Calculated properties

baddeleyite-type tantalum oxide nitride by DFT (r2SCAN) => V/N 11 Å³ per atom [observed: volume 10.76 Å³/atom (diffraction)]
Ni5Ge2 (C2/c) by DFT (r2SCAN) => V/N 11 Å³ per atom